First-principles data

According to OFR2, rock-salt GaTe (+0.75% strain applied along the [001] axis) has a V/N of 24.3 Å³/atom. When unstrained GaTe (C2/m) is measured, the volume is 29.94 Å³/atom (diffraction).
According to r2SCAN+U+rVV10 shifted to the HSE06 gap, Cl$_5$MnNp (C2/c) has a n$_∞$ of 1.71, an electronic dielectric constant of 2.92, a real refractive index (589 nm) of 1.74, a Δn (long-wavelength limit) of 0.040, an optical birefringence at 589 nm of 0.051 and a ν$_d$ of 32.
At the PBEsol+SOC level, ScIrAg6 (Fm-3m) (on the lattice of ScIrRh6) (remark: doubtful) shows a N(E) within ~0.2 eV of E$_F$ of 0.523 states/eV per atom.
According to r²SCAN, B$_{14}$CaMg (Imma) (at T = 300 K) has a median mean free path of heat-carrying phonons of 130 nm, a median velocity of the phonons responsible for heat conduction of 6.2 km s⁻¹ and a median relaxation time τ of the heat carriers of 19 ps.